Experimental results

- BaZnSn (P63/mmc, Z = 2, diffraction): unit cell volume (measured) 188.2 Å³
- CoS2 (pyrite, Pa-3, Z = 4): unit cell volume (measured) 169.7 Å³
- SeSn (cF8, Fm-3m, Z = 4): unit cell volume (measured) 218.2 Å³
- Ba3SmInS6 (K4CdCl6 type, R-3c, hexagonal axes, Z = 6): unit cell volume (measured) 1746 Å³
- LiNH2 (I-4, Z = 8, 295 K, synchrotron X-ray powder diffraction): unit cell volume (measured) 260.5 Å³
- Fe2VO4 (spinel, Fd-3m, Z = 8): unit cell volume (measured) 595.9 Å³
- U6Ni (I4/mcm, Z = 4, diffraction): unit cell volume (measured) 560.3 Å³
- FePO4 (hexagonal, P6222, 18 atoms per cell): unit cell volume (measured) 263.2 Å³
- NdS (NaCl type, Fm-3m, Z = 4, 298 K): unit cell volume (measured) 184.1 Å³
- Ta (bcc, Im-3m, 2 atoms per cell, 298 K): unit cell volume (measured) 35.94 Å³
- W2C (anti-CdI2 type, P-3m1, Z = 1): unit cell volume (measured) 36.87 Å³
- Ba2Sb (La2Sb type, I4/mmm, Z = 4, X-ray diffraction): unit cell volume (measured) 503 Å³